BN (boron nitride) [F-43m] was studied in r2SCAN (remark: without LO-TO splitting), where its maximum zone-center phonon frequency (no LO-TO splitting) equals 1041 1/cm. When it is measured, the highest zone-centre phonon is 1054 cm⁻¹.